Simulation summary

1. MnInCrS4 in Imma: r2SCAN average phonon frequency of the Mn atoms 164 cm⁻¹, average phonon frequency of the In atoms 123 cm⁻¹, average phonon frequency of the Cr atoms 224 cm⁻¹, average phonon frequency of the S atoms 254 cm⁻¹
2. Co4(C2O4)(PO4)2·2H2O in P21/c: r2SCAN+U+rVV10 3d orbital population per Co atom (occupied states) 7.2, Co 3d-band center vs. VBM (occupied states) -2.42 eV, 1s orbital population per H atom (occupied states) 0.4, H 1s-band center vs. VBM (occupied states) -7.72 eV, 2p orbital population per C atom (occupied states) 1.8, C 2p-band center vs. VBM (occupied states) -7.25 eV
3. NiSe in C2/m: r2SCAN+rVV10 average volume per atom 17.8 Å3/atom; vs observed: NiSe (P63/mmc): volume = 15.55 Å³/atom (diffraction)
4. MgLa2SnO6 in R-3: r2SCAN (remark: doubtful) directionally averaged hole effective mass (harmonic mean) 1.673 m0
5. Ge(111) contacted by α-FeSi2: r2SCAN with HSE06 band edges Schottky barrier to the conduction band 0.70 eV, Schottky barrier to the valence band -0.05 eV
6. SrMgPd2 in R-3m, (11-20) surface, 4.5 Å film: HSE03 vacuum work function 3.64 eV
7. Na3NpBr6 in P21/c: r2SCAN+U m(Np) 3.77 Bohr magnetons
8. Zr2Cu2P3 in C2/m: r2SCAN mean ε2 over 800–2500 nm (interband only, no Drude term) 26